DFT results

CuIn3Ni2 [Cmmm] / MACE-MPA-0 (machine-learned potential) / mean atomic volume 18.1 Å^3/atom
Hf2S5SeTi [Cm], +1.5% uniaxial strain parallel to [100] / PET-OMAD-S+D3(BJ) (machine-learned potential) / mean atomic volume 19.7 Å^3/atom
Ce2Sc2Si2O [I4/mmm] / r²SCAN / mean atomic volume 20.9 Å^3/atom
9R-barium metasilicate, -0.75% isotropic strain within the (0001) plane / rigid-ion Morse (force field) / mean atomic volume 12.2 Å^3/atom
MoNbS4 [R3m], superlattice, 1/1 stacking / rVV10 / mean atomic volume 19.1 Å^3/atom
Ca11CuCo8Ge12O48 [C2] / r2SCAN+U / mean atomic volume 11.2 Å^3/atom
Cu3Sb [P63/mmc] / r2SCAN+SOC / mean atomic volume 14.6 Å^3/atom
argon [Pm-3n], 3 GPa / LDA / mean atomic volume 24.9 Å^3/atom
Ag4Au4Ge [I4/mmm] / HSE06 / mean atomic volume 17.6 Å^3/atom
S3Se2TeZr3 [Cm] / r2SCAN+D3(BJ) / mean atomic volume 25.4 Å^3/atom
MnO5ScV [C2/c] / r2SCAN+U / mean atomic volume 13.3 Å^3/atom
Nb3V3Sn2 [Pmm2] / r²SCAN / mean atomic volume 17.1 Å^3/atom
MnMoO6Te [P2_12_12] / r2SCAN+U+rVV10 / mean atomic volume 13.3 Å^3/atom
SnNiIn2 [P3m1] / PBEsol / mean atomic volume 21.5 Å^3/atom
AgMnTe3 [R-3] / r2SCAN+rVV10 / mean atomic volume 26.3 Å^3/atom
Cs3Ca2I2Br5 [I4/mmm] / r2SCAN+rVV10 / mean atomic volume 40.2 Å^3/atom
AgAs2Au2K3 [C2/m] / PBEsol+D3 / mean atomic volume 25.5 Å^3/atom
BeMg7S24Zn16 [Pm] / r2SCANh / mean atomic volume 20.2 Å^3/atom
Mo4NiGaC2 [P-6m2] / mBEEF / mean atomic volume 12.7 Å^3/atom
Bi2GeSe4 [R3m] / r2SCAN+rVV10 / mean atomic volume 27.8 Å^3/atom
FrU(PO4)2 [P-3m1] / r2SCAN+U / mean atomic volume 19.5 Å^3/atom
AGS [P3m1] / PET-MAD-S 1.6 (machine-learned potential) / mean atomic volume 18.9 Å^3/atom; vs expt.: AgGaS2 (I-42d): volume = 21.30 Å³/atom (diffraction)
Mg2AuN [R3m] / LDA / mean atomic volume 13.9 Å^3/atom
MoSe4W [P-6m2] / rev-vdW-DF2 / mean atomic volume 20.9 Å^3/atom
AgBa4Ca2Hf8NdO24 [Pm] / r²SCAN / mean atomic volume 13.8 Å^3/atom
Cu2EuSb2 [P4/nmm] / r²SCAN / mean atomic volume 21.8 Å^3/atom
NOP [Cc] / PBEsol / mean atomic volume 12.7 Å^3/atom
CdInAlSe4 [I-4] / r2SCAN+rVV10 / mean atomic volume 27.3 Å^3/atom
Ba3O5Ti [I4/mcm] / r²SCAN / mean atomic volume 17.6 Å^3/atom
CoFeSi [P6_3/mmc] / r²SCAN / mean atomic volume 11.1 Å^3/atom
BaRh4S8 [C2/m] / r²SCAN / mean atomic volume 18.3 Å^3/atom
Pb2SSn4Te5 [P3m1], -1.5% uniaxial strain parallel to [11-20] / r²SCAN / mean atomic volume 32.2 Å^3/atom